PBE0@PBE predicts that hexagonal Na1 Nb1 O2 in P6_3/mmc has a theoretical minimum direct band gap of 3.078 eV.
GLLB-SC predicts that half-Heusler ScPdSb in F-43m (at 3 GPa) has a theoretical minimum direct band gap of 1.264 eV.
derived from a calculation of effective masses (r2SCAN on HSE06+D3's structure, without spin-orbit coupling) predicts that Hg2SeBr2 in I-4m2 has an average in-plane electron effective mass (r2SCAN) of 0.13 m_e.
r2SCAN gives Cu2O in Fd-3m an atomic volume of 24 Å^3/atom. Experimentally, Cu2O (Pn-3m) has a volume of 12.96 Å³/atom (diffraction).